Computed values

SnP3O9 (P312) | r²SCAN | average electron effective mass: 1.50 m₀
Ba₂IrCu (R3m, #160) | r²SCAN | lowest optical-branch frequency at the BZ center (negative for an imaginary mode): 55.69 1/cm
Au3InSb2 (Cmcm) | HSE06 | electronic DOS in a window of about ±0.4 eV centered on the Fermi energy: 0.313 states/eV per atom
In4Ga4As5Sb3 (Amm2) | r2SCAN+rVV10 | calculated energy separation between the highest filled and lowest empty states: 0.000 eV
SC16 GaAs, uniaxial strain ε = +2% along [001] | GGA-PBEsol | lowest optical-branch frequency at the BZ center (negative for an imaginary mode): 60.42 1/cm
SmAuSn (P63mc), (10-10) surface, ending in AuSn over 2 Sm | r²SCAN | surface energy σ: 1.4 J/m²
Co₆Pt₁₈BP₃ (P4/mmm, #123) | r²SCAN | E_f: -0.2 eV atom⁻¹
Sc₃Hf₃FeTe₂ (Amm2, #38) | r²SCAN | E_f: -0.6 eV atom⁻¹
Pd₁₃Cu₃ (Amm2, #38) | r²SCAN | mean Bader basin volume V_Bader of Pd: 15.1 Å^3 | mean Bader basin volume V_Bader of Cu: 11.3 Å^3
MnRhCoGa (F-43m, #216) | r²SCAN | magnetic moment per atom: 1.1 μ_B/atom [observed: MnRhCoGa (alloy, Fm-3m): saturation moment per atom 0.8475 μB (5 K, SQUID magnetometry)]
InAlVF₆ (P312, #149), (11-20) facet, outermost layer F, subsurface F | r2SCAN+U | surface energy σ: 0.6 J/m²
Pt₄Cu₃Ga (I4/mmm, #139) | r²SCAN | CIELAB lightness: 80 | CIELAB a*: 1 | b* (CIELAB color): 2 | C* (CIELAB color): 2
KCmSe2 (R-3m) | r2SCAN+rVV10 | average K Bader charge: 0.80 e | Bader partial charge averaged over Cm sites: 1.78 e | average Se Bader charge: -1.29 e
Ga₂AlAsSe₃ (Cm, #8) | r²SCAN | atomic volume: 25 Å³ per atom
BaCa₃Ir (Pm-3m, #221) | r²SCAN | Vzz at the Ca nucleus: -5.24 ×10²¹ V/m² | Ca NQCC (absolute value): 5.17 MHz | frequency of the uppermost Ca NQR line: 1.11 MHz
Mg₄Rh₅Sn (P4/mmm, #123) | r²SCAN | CIELAB lightness: 80 | CIELAB a*: -2 | b* (CIELAB color): 9 | C* (CIELAB color): 9
MgMn₄O₈ (R-3m, #166) | HSE06 | size of the largest magnetic moment inside any manganese atomic sphere: 4.17 Bohr magnetons
Ca₂Ni₃RhGe₄ (P-4m2, #115) | r²SCAN | Re(ε) at 633 nm: -7.6 | Im(ε) at 633 nm: 14
Sr₂FeSnO₆ (P4/mmm, #123) | HSE06 | size of the largest magnetic moment inside any iron atomic sphere: 3.50 Bohr magnetons
Zn₃SbI₃ (Pm, #6) | r2SCAN+rVV10 shifted to the HSE06 gap | n(589 nm) nearly ⊥ bc: 2.60 | n(589 nm) at 3° from c: 2.63 | refractive index n along [010] at λ = 589 nm: 2.66
CaMg₂As₂ (P-3m1, #164) | r²SCAN | average electron effective mass: 0.41 m₀
ZrSnTe (P4/nmm, #129) | r²SCAN | PDOS(EF) of zirconium 4d orbitals per eV per atom of Zr: 0.50 | PDOS(EF) of tin 5s orbitals per eV per atom of Sn: 0.014 | PDOS(EF) of tin 5p orbitals per eV per atom of Sn: 0.077 | PDOS(EF) of tellurium 5s orbitals per eV per atom of Te: 0.004 | PDOS(EF) of tellurium 5p orbitals per eV per atom of Te: 0.041
monoclinic HfO2 (P21/c), interstitial C | HSE06 (remark: further charges may be stable) | zero-phonon line (ZPL) for hole capture at q = +1: 3.51 eV | Franck-Condon shift dFC for capture of a hole by a center of charge +1: 1.70 eV | luminescence peak if a centre of charge +1 captures a hole radiatively: 1.81 eV | spectral width of the emission at T = 300 K (h⁺ capture, initial q = +1): 0.92 eV
wurtzite BeTe (P63mc), holes | HSE06 with spin–orbit coupling | maximum PF/τ at 300 K: 4.0 ×10¹⁰ W/(m K² s) | maximum PF/τ at 600 K: 13 ×10¹⁰ W/(m K² s) | maximum PF/τ at 900 K: 24 ×10¹⁰ W/(m K² s)
Ca5Si2O8(CO3) (P21/c), B on Si's site, site 4e at 0.44 0.22 0.37 | r2SCAN with HSE06 band edges | zero-phonon line energy E_ZPL for capture of an electron by the defect with charge 0: 4.98 eV | relaxation energy E_rel (electron capture, initial charge 0): 1.36 eV | average vibrational quantum for electron capture by a centre of charge 0: 71 meV | lower-bound Huang-Rhys factor for capture of an electron by the defect with charge 0: 19.3 | classical electron capture barrier ΔEb (initial charge 0): 2.40 eV | photoluminescence peak energy for radiative recombination of a conduction-band electron with the defect in charge state 0: 3.62 eV
K₂CeSc₂Se₆ (C2/m, #12) | r2SCAN+rVV10 | hole effective mass along [100]: 0.65 m₀ | hole effective mass along the b axis: 0.92 m₀ | out-of-plane hole effective mass (⊥ ab): 25 m₀
GaP/AlGaP (Al content 43.75%), (001) orientation, at the in-plane lattice constant of GaP | HSE06 with spin–orbit coupling | barrier height for electrons going from GaP to Al₀.₄₃₇₅Ga₀.₅₆₂₅P: -0.257 eV | barrier height for holes going from GaP to Al₀.₄₃₇₅Ga₀.₅₆₂₅P: 0.255 eV | calculated energy gap of GaP: 2.218 eV | calculated energy gap of Al₀.₄₃₇₅Ga₀.₅₆₂₅P: 2.216 eV
Sc₂BiP (R-3m, #166), (10-14) facet | r²SCAN | work function φ: 4.2 eV
Ta3NbAl4 (Pm) | HSE06 (remark: without LO-TO splitting) | highest phonon wavenumber at q = 0 (without LO–TO splitting): 356 1/cm
TiSn₉O₂₀ (C2/m, #12), Cl_O, 4i site at (0.06, 0, 0.25), under the growth conditions most favorable for the defect | r2SCAN with HSE06 band edges (remark: further charges may be stable) | formation energy at the VBM for charge state 0: 2.35 eV
La₅Ir₂Ge₅ (C2/m, #12) | r²SCAN | electronic density of states N(EF) with SO coupling: 0.52 per eV per atom
PdPt₂NiS₈ (C2/m, #12) | rev-vdW-DF2 | E_f: -0.4 eV atom⁻¹